First-principles data

crystal  space group  case  theory  remark  result  lab value
α-PbO2-type germanium dioxide  -  O self-interstitial  r2SCAN with HSE06 band edges  further charges may be stable  zero-phonon line energy E_ZPL for capture of an electron by the defect with charge +1 2.39 eV; E_rel (e⁻ capture at q = +1) 1.23 eV; mean phonon energy of the q → q − 1 electron-capture transition with q = +1 75 meV; lower bound on the HR factor for electron capture at charge +1 16.4; classical energy barrier to non-radiative electron capture by the defect in charge state +1 0.27 eV; luminescence peak if a centre of charge +1 captures an electron radiatively 1.16 eV  -
SnSiO4  I-4  at 2.5 GPa  HSE06 hybrid DFT  -  calculated band-gap energy 5.2 eV  -
monoclinic Bi3 O14 Ru4 Sr1  No. 5  -  r2SCAN meta-GGA  -  ωp 1.49 eV; Fermi-surface rms average of vF 2.27 ×10⁵ m/s; electrical resistivity times electron MFP 54.4 ×10⁻¹⁶ Ω m²; smallest principal plasma frequency 1.08 eV; largest principal plasma frequency 1.89 eV; ρλ product along the best axis 34.6 ×10⁻¹⁶ Ω m²  -
LaYPd2  Pm  -  DFT (PBEsol)  -  unit-cell parameter a 3.760 Å; unit cell dimension b 4.598 Å; c 5.641 Å; mass per unit volume 7.957 g/cm3; mean nearest-neighbour (NN) spacing 2.938 Å; mean nearest-neighbour (NN) distance of yttrium for a coordination number of 7 3.004 Å  -
orthorhombic F7 Li1 Yb2  No. 35  -  r2SCAN meta-GGA  -  conduction-band effective mass along c 12 m_0  -
hexagonal Ba1 F1 I1  No. 187  -  r2SCAN meta-GGA  -  wavenumber of the lowest-lying optical phonon at the Brillouin zone centre (negative if imaginary) 73.70 cm⁻¹; direction-averaged lattice contribution to the thermal conductivity at 300 K 2.812 W/m-K; lattice thermal conductivity perpendicular to the c axis at 300 K 3.150 W/m-K; lattice thermal conductivity κL along c at 300 K 2.137 W/m-K; average κL at 300 K (isotopically pure) 2.819 W/m-K  -
cubic Nb1 Ni1 O6 Sr2  No. 225  double counting: following, bands: pbesol, kelvin: 1200  PBEsol+DMFT at 1200 K  -  magnetic-ion contribution to the states at the poorer edge of the DMFT gap (0 if there is no gap or a wide band sets it) 0.00 %  -
LiBO2  P21/c  -  r2SCAN meta-GGA  -  magnitude of the B quadrupole coupling constant 2.53 MHz; highest nuclear quadrupole resonance frequency of boron 1.32 MHz  -
tuite (tricalcium phosphate)  -  -  r2SCAN meta-GGA  -  volume 11 Å3/atom  volume 11.42 Å³/atom (diffraction)
TaO2(101) (P42/mnm) on a Sb(0001) (R-3m) substrate  -  -  r2SCAN+rVV10  -  shortest distance across the interface 2.83 Å  -
Pb2PdBr6  P21/c  -  r2SCAN + SOC  The undoped crystal's own electrons and holes change the coefficient by 10 μV/K or more up to 10¹⁸ per cm³ at 900 K, and the second set's often at heavier doping and lower temperature too. Those values hang on the gap, and on giving electrons and holes the same relaxation time. r2SCAN usually makes a gap too narrow. HSE06 gives these bands a gap of 2.34 eV  intrinsic electron or hole concentration at 600 K 2.8e+15 cm^-3; intrinsic electron or hole concentration at 900 K 3.3e+17 cm^-3  -
monoclinic Cl3 La3 O7 Si2  No. 4  -  r2SCAN meta-GGA  signs depend on the cell's orientation  lattice contribution to the linear electro-optic coefficient r41 -0.92 pm/V; lattice contribution to the linear electro-optic coefficient r22 -1.12 pm/V; lattice contribution to the linear electro-optic coefficient r32 -0.91 pm/V; lattice contribution to the linear electro-optic coefficient r43 -0.53 pm/V; lattice contribution to the linear electro-optic coefficient r63 -0.40 pm/V; lattice contribution to the linear electro-optic coefficient r52 -0.35 pm/V  -